NbMnFe [Imma, No. 74], uniaxially strained by +2% along [100] by r2SCAN => volume per atom 12.8 Å³/atom
LaCuSb$_2$O$_7$Cl [P4/mmm, No. 123] by SevenNet-l3i5 (machine-learned potential) => volume per atom 15.1 Å³/atom
K$_2$Sc$_2$ZrS$_6$ [C2/m, No. 12] by r²SCAN+rVV10 => volume per atom 24.4 Å³/atom
C$_5$H$_{10}$N$_3$O$_4$P [P-1, No. 2] by r²SCAN+rVV10 => volume per atom 8.8 Å³/atom; vs measured: volume 9.44 Å³/atom (295 K, diffraction)